Calculated properties

According to rev-vdW-DF2, RbKAuAs (rubidium potassium gold arsenide) (space group #11) has a mean atomic volume of 31 Å³/atom.
At the r²SCAN level, intermetallic V₅W₂ (space group #166) shows a mean atomic volume of 14 Å³/atom.
According to r2SCAN+D3(BJ), ZrSe3 (space group P21/m) (+1.6% uniaxial strain along [001]) has a mean atomic volume of 24 Å³/atom. As measured, unstrained ZrSe3 (P21/m) has a volume of 23.89 Å³/atom (diffraction).
At the rVV10 level, SeOF₂ (space group #29) (under an applied pressure of 8 GPa) shows a mean atomic volume of 13 Å³/atom. When SeOF2 (Pca21) at ambient pressure is measured, the volume is 16.44 Å³/atom (diffraction).
At the r2SCAN+rVV10 level, CrB-type ZrAl (space group Cmcm) shows a mean atomic volume of 20 Å³/atom.
At the r²SCAN level, intermetallic Hf₃CdHg₂Ga₆ (space group #12) (under an applied pressure of 12 GPa) shows a mean atomic volume of 16 Å³/atom.
According to LDA, KCaBN2 (space group I-4m2) has a mean atomic volume of 20 Å³/atom.
According to r2SCAN+D4, ordered MoTe₀.₅Se₁.₅ (space group #156) has a mean atomic volume of 22 Å³/atom.
At the r2SCAN+U level, KCr₂O₄ (potassium chromium oxide) (space group #10) shows a mean atomic volume of 13 Å³/atom.
At the r²SCAN level, K3Sc(PO4)2 (space group P-3) shows a mean atomic volume of 14 Å³/atom. When it is measured, the volume is 13.99 Å³/atom (293 K, diffraction).
According to HSEsol, PdCu4In (space group Cmmm) has a mean atomic volume of 14 Å³/atom.
According to r²SCAN, In4Ga3Al3O12N2 (space group P-6m2) has a mean atomic volume of 11 Å³/atom.
According to BEEF-vdW, Cu₂CdGeS₃Se (space group #8) has a mean atomic volume of 22 Å³/atom.
According to r2SCAN+U, Li5CuCo3Si3O12 (space group Pc) has a mean atomic volume of 10 Å³/atom.
At the HISS level, Mg3ZnSe3Te (space group Pm) shows a mean atomic volume of 27 Å³/atom.
At the r2SCAN+rVV10 level, ThRh₂As (thorium rhodium arsenide) (space group #63) shows a mean atomic volume of 19 Å³/atom.